DFT results

When KTcOF3 in Cmcm is calculated with DFT (r2SCAN), the volume is 15 Å³ per atom.

We ran DFT-PBE on PtO in P42/mmc and found that its volume is 13 Å³ per atom. When it is measured, the volume is 12.34 Å³/atom (diffraction).